Experimentally, Tl2ZnI4 (P21) has a volume of 38.66 Å³/atom (diffraction). Calculations on Tl2ZnI4 in P21 with DFT (PBE) yield a volume per atom of 43.3 Å³/atom.